r²SCAN gives the lithium vanadium sulfide LiV$_2$S$_4$ in C2/m, monoclinic a formation energy of -1.2 eV/atom.

r2SCAN+rVV10 gives MnO(OH) in Cm a largest atomic moment of 3.21 μB, a magnetisation of 0.00 T and a lead of parallel spins over the best other order of -59 meV per magnetic atom.

GGA-PBE gives the calcium nickel carbide Ca$_4$Ni$_3$C$_5$ in C2/m, monoclinic a density of 3.48 g/cm³, an energy above competing phases of -24 meV/atom, a cohesive energy of 5.29 eV/atom and a states at Fermi level of 0.22 per eV per atom.

HSE predicts that CuY$_2$Te$_3$Cl in P3m1, trigonal has a computed band gap of 1.1 eV.

HSE predicts that Cs$_2$SbO$_6$As in P2$_1$/m, monoclinic has a computed band gap of 4.6 eV.

r²SCAN gives Mo$_2$K$_3$NF$_6$ in I4/mmm, tetragonal a largest atomic moment of 0.94 μB, a magnetisation of 0.00 T and a lead of parallel spins over the best other order of -187 meV per magnetic atom.

SevenNet-l3i5 (machine-learned potential) gives Zn$_2$Cd$_2$SeTe$_3$ (11$\bar{2}$0) in R3m, rhombohedral (4.4 Å film) a surface energy of 0.2 J/m2.

GGA-PBEsol predicts that the barium germanide BaGe$_3$ in P6$_3$/mmc, hexagonal has a formation energy of -0.4 eV/atom.

r²SCAN gives dhcp Nd in P6$_3$/mmc, hexagonal a density of 6.73 g/cm³ and an energy above competing phases of 0 meV/atom. When Nd (P63/mmc) is measured, the density is 7 g/cm³ (hex).

r²SCAN predicts that Fe$_4$CsS$_4$I in Cmmm, orthorhombic has a density of 3.93 g/cm³ and a cohesive energy of 4.02 eV/atom.

PET-OMAD-S (machine-learned potential) gives alpha-CaF$_2$ (at 16 GPa) a volume of 12 Å³/atom. Experiment gives CaF2 (Fm-3m) at ambient pressure a volume of 13.59 Å³/atom (diffraction).

r²SCAN predicts that the lithium magnesium aluminum hydride LiMgAlH$_6$ in P$\bar{3}$1c, trigonal has a density of 1.36 g/cm³, an energy above competing phases of 10 meV/atom and a cohesive energy of 2.56 eV/atom.

GGA-PBEsol predicts that Ag2CuAl in I-4m2 has a lowest optical phonon at the zone centre (negative if imaginary) of 106.0 cm⁻¹.

PBE0 gives Li3CrH2O2 in I4/mmm a net magnetic moment of 0.0 μB/atom.

r²SCAN gives the cadmium oxide CdO in P4$_2$/mnm, tetragonal a net magnetic moment of 0.0 μB/atom.

GGA-PBEsol gives NaSrAu2P2 in P-3m1 a net magnetic moment of 0.0 μB/atom.